According to HSE06 hybrid DFT, CaTl2GeSe4 [I-42m] (on the lattice of CaTl2SiSe4) has a calculated smallest direct gap of 1.349 eV.
According to r²SCAN+rVV10, the LaY2ScSe6 (01-12) surface [R3, rhombohedral] (top layer Se, then Se and Y, from the bulk band edges) has a surface electron affinity of 3.5 eV.
According to r²SCAN+rVV10, trigonal calcium hydroxide (0001) on top of fcc palladium(111) (remark: an idealized interface; this method failed its lab check) has an inverse interfacial capacitance density in the optical limit of -0.4 m²/F and a ΔEOT in the optical (ion-clamped) limit of -0.2 Å.
At the B3LYP level, α-quartz GeO2 [P3121] shows a calculated smallest direct gap of 5.62 eV, a crystallographic density D_x of 3.98 g cm⁻³ and a formation energy with respect to competing phases of 7 meV per atom. Measurements on it find a band gap of 6.6 eV (hexagonal, quartz type) and a density of 4.25 g/cm³ (hexagonal, 298 K).
According to r2SCAN meta-GGA, the Ag5Cu4 (010) surface [Fmm2, orthorhombic] (5.9 Å thick film) has a WF of 4.3 eV.
According to r²SCAN+rVV10, PbTe3 [P4/mmm] has an elastic stiffness constant C11 of 75.3 GPa, an elastic stiffness constant C12 of 59.3 GPa, an elastic stiffness constant C13 of 15.2 GPa, an elastic stiffness constant C33 of 114 GPa, an elastic stiffness constant C44 of 2.6 GPa and an elastic stiffness constant C66 of 47.1 GPa.
At the r²SCAN shifted to the HSE06 gap + spin-orbit coupling level, BiBr2Cl [C2/m] shows a refractive index extrapolated to infinite wavelength of 2.28, an electronic part of the relative permittivity (ε_el) of 5.18, a real part of the complex refractive index at 589 nm of 2.48, a long-wavelength birefringence of 0.153, a birefringence Δn at 589 nm of 0.228 and an Abbe number V_d of 6.4.
According to r²SCAN+rVV10 with HSE06 band edges, Pb on the Tl site in Tl2HfSe3 [P21/m, monoclinic] (at (0.75, 0.25, 0.5) on a 2e lattice site) has a (+/0) defect level above the top of the valence band of 1.01 eV and a (+/0) defect level below the bottom of the conduction band of 0.01 eV.
According to r2SCAN meta-GGA, RhCu8 [I4/mmm] has an interband part of Im ε(ω) at a photon energy of 0.5 eV of 50, an interband part of Im ε(ω) at a photon energy of 0.75 eV of 28, an interband part of Im ε(ω) at a photon energy of 1 eV of 41, an interband part of Im ε(ω) at a photon energy of 1.25 eV of 37, an interband part of Im ε(ω) at a photon energy of 1.5 eV of 27 and an interband part of Im ε(ω) at a photon energy of 2 eV of 16.
At the r2SCAN meta-GGA level, Sc8Zr7N6 [R-3m, rhombohedral] shows a shear modulus G of 66 GPa and an E of 167 GPa.
At the r2SCAN meta-GGA level, Sc3Co2In3 [P-62m, hexagonal] shows an absolute value of the nuclear quadrupole coupling constant of cobalt of 38.7 MHz, a position of the highest-frequency peak in the cobalt NQR spectrum of 8.13 MHz, an EFG V_zz (In) of 13.6 ×10²¹ V/m², an In quadrupolar asymmetry parameter η_Q of 0.94, an absolute value of the nuclear quadrupole coupling constant of indium of 254 MHz and a position of the highest-frequency peak in the indium NQR spectrum of 39.2 MHz.
According to HSE06 hybrid DFT, BaMgOS [P63mc, hexagonal] has a calculated E_gap of 4.6 eV.
According to r²SCAN+rVV10, SrAs4 [P41212, tetragonal] has a shear modulus G of 10.7 GPa, an E of 29.2 GPa, a ν of 0.36, a crystallographic density D_x of 4.36 g cm⁻³, a bulk modulus of elasticity of 32.7 GPa and a universal anisotropy index (5G_V/G_R + K_V/K_R − 6) of 1.1.
At the r2SCAN meta-GGA level, La2Pd3AuP4 [P-4m2] shows a wavelength of the reflectance dip of 650 nm and a R_min at the reflectivity dip of 42 %.
At the r²SCAN + spin-orbit coupling level, Tl2Cr2AsS6 [C2/m] shows an orbital moment μ_L of Cr for b-axis magnetisation of -0.022 μ_B.
According to r²SCAN+rVV10, the Be3ZnPo4 (11-20) surface [P3m1, trigonal] has a surface energy γ of 0.4 J/m2.
According to r2SCAN meta-GGA, Zr3Zn3Al [Imm2, orthorhombic] has a N(E_F) of 0.69 per eV per atom.
According to r²SCAN+rVV10, Cs2KMg2Br7 [I4/mmm] has a mean Bader effective charge Q_B of Cs of 0.85 e, a mean Bader effective charge Q_B of K of 0.89 e, a mean Bader effective charge Q_B of Mg of 1.72 e and a mean Bader effective charge Q_B of Br of -0.86 e.
At the HSE06 hybrid DFT level, the orthorhombic potassium cadmium fluoride (010) surface (top layer F, then Cd, from the bulk band edges) shows a valence band maximum below the vacuum level of 7.8 eV.
At the r2SCAN meta-GGA level, AlB12C2 [Cm] shows a square root of the a-axis mean-square displacement of C at 298 K of 0.061 Å, an rms displacement of C along the b axis at 298 K of 0.051 Å and a root mean square atomic displacement (C, ∥ c, 298 K) of 0.061 Å.
At the r2SCAN meta-GGA level, MoFe2Pt [I-4m2] shows a bandgap calculated with spin–orbit coupling (SOC) of 0.00 eV.
According to HSE06 hybrid DFT, Ce on the Al site in non-crystalline Al25Hf12.5O62.5 (average over sites) (remark: this method failed its lab check; a learned potential made the glass; the carrier often lies away from the defect) has a (0/−) defect level above the top of the valence band of 5.11 eV and a (0/−) defect level below the bottom of the conduction band of 0.62 eV.
According to r2SCAN meta-GGA, Sr2NiRh3Sn4 [P-4m2] has a Re(ε) at 633 nm of -6.8 and an ε_2 at 633 nm of 12.
According to r²SCAN+rVV10, SbP2 [C2/m, monoclinic] has a resistivity–mean free path product along the worst axis of 118 ×10⁻¹⁶ Ω m².
At the HSE03 level, CaFeO2Cl [C2/m, monoclinic] (remark: not the ground state) shows a net spin moment of 1.0 μ_B/atom.
At the r2SCAN meta-GGA level, Cs3Ag(PO4)2 [C2/m, monoclinic] shows a net spin moment of 0.0 μ_B/atom.
According to HSE06 + spin-orbit coupling, Hf3Pt4Bi2Sb2 [I-42m, tetragonal] has a thermopower of the undoped material at 600 K assuming DOS-proportional scattering of -569 μV K⁻¹ and a thermopower of the undoped material at 900 K assuming DOS-proportional scattering of -392 μV K⁻¹.
According to r²SCAN+rVV10, CuCrP2S6 (CCPS) [P21/c, monoclinic] has a net magnetisation M of the isolated layer of 3 μB per formula unit, a monolayer thickness t (top to bottom atomic plane) of 3.34 Å, a layer strain upon isolation from the bulk of 0.0 %, a bulk interlayer spacing of 6.44 Å and a closest atomic contact between neighboring layers of 3.47 Å.
At the PBEsol+SOC level, zinc-blende lithium fluoride shows a calculated E_gap of 7.7 eV. Experiment gives LiF (Fm-3m) a band gap of 13.7 eV (single crystal, optical absorption).
At the rSCAN level, L10 CoPt shows an average DOS within approximately ±0.2 eV of the Fermi level of 0.760 states/eV per atom, an average v_F of 4.593 10⁵ m/s, a spin polarization near the Fermi level of -60.44 % and a maximum site-projected spin moment of 2.158 μ_B. In experiments on it, the ordered moment is 1.7 μB (for Co, on a powder).
According to r2SCAN meta-GGA, AgAl [P21/m, monoclinic] has a Re(ε) at 633 nm of -6.6 and an ε_2 at 633 nm of 30.
According to r2SCAN meta-GGA, the (100) surface of KNaTc2O6 [P4/mmm] has a surface energy γ of 0.9 J/m2.